Computed values

In5P2As3 (space group Imm2); r2SCAN0; calculated direct band gap: 1.460 eV; vs lab value: In5P2As3 (alloy, F-43m): band gap 0.79 eV (film, 77 K, photoluminescence)
NpSi (space group Pnma); r²SCAN; density ρ: 9.74 g/cm³